DFT results

crystal  symmetry  system  functional  remark  result  observed
CuAgAl2  P4/mmm  -  r²SCAN  -  bulk modulus 109 GPa  -
TiVO3  R32  neutral O vacancy (site 2 of 2), 40-atom cell, from the pure elements  r2SCAN+D3(BJ)  -  formation enthalpy 6.14 eV  -
KSbS$_{2}$  P-3m1, #164  -  LDA  -  lowest zone-center optical phonon frequency (negative if imaginary) 59.22 cm-1  -
Pt$_{3}$Sn(111) in contact with tungsten trioxide (−101) (monoclinic tungsten trioxide type)  -  -  r2SCAN+rVV10  this method failed a lab check: a work of adhesion's change between two substrates  ideal work of separation 0.490 J m⁻²; W$_{adh}$ (upper limit 2 × metal surface energy) 0.494 J m⁻²; contact angle (CA) 135 degrees  -
Cd$_{3}$SiO$_{5}$  P4/nmm, #129  conduction-band electrons  HSE06+SOC  -  thermopower S with 1e+18 carriers/cm³ at 600 K -427 μV/K; thermopower S with 1e+19 carriers/cm³ at 600 K -235 μV/K; thermopower S with 1e+20 carriers/cm³ at 600 K -82 μV/K  -
intermetallic ZrTiPd  Cmcm, #63  -  r²SCAN  -  crystallographic density D$_{x}$ 7.527 g/cm^3; mean NN distance 2.798 Å; unit cell dimension a 4.560 Å; unit-cell parameter b 10.37 Å; lattice constant c 4.582 Å; mean interatomic distance between zirconium and its 14 nearest neighbouring atoms 3.064 Å  -
Ba2In2SnN4  P21/m  -  r²SCAN  -  E$_{form}$ -0.42 eV per atom  -
Ni$_{8}$As$_{2}$P  Immm, #71  -  r²SCAN  -  imaginary part of the interband dielectric function at 0.5 eV 82; imaginary part of the interband dielectric function at 0.75 eV 56; imaginary part of the interband dielectric function at 1 eV 49; imaginary part of the interband dielectric function at 1.25 eV 37; imaginary part of the interband dielectric function at 1.5 eV 29; imaginary part of the interband dielectric function at 2 eV 18  -
Sc$_{3}$AsS$_{2}$  Immm, #71  -  r²SCAN  -  cell volume per atom 18.7 A^3/atom  -
intermetallic V$_{3}$WFe$_{2}$  P4/mmm, #123  -  r²SCAN  -  average volume of vanadium atoms by Bader partitioning 10.6 Å^3; average volume of tungsten atoms by Bader partitioning 18.4 Å^3; average volume of iron atoms by Bader partitioning 14.9 Å^3  -
D8m Mo$_{5}$Si$_{3}$  -  -  MS2  -  cell volume per atom 14.1 A^3/atom  volume = 14.17 Å³/atom (diffraction)
Ti4GaC2P  P-6m2  -  r²SCAN  -  Ti 3d orbital occupancy per atom 2.8; Ti 3d-band center vs. E$_{F}$ (occupied states) -2.45 eV; Ga 4s orbital occupancy per atom 1.3; Ga 4s-band center vs. E$_{F}$ (occupied states) -5.80 eV; Ga 4p orbital occupancy per atom 2.3; Ga 4p-band center vs. E$_{F}$ (occupied states) -2.32 eV  -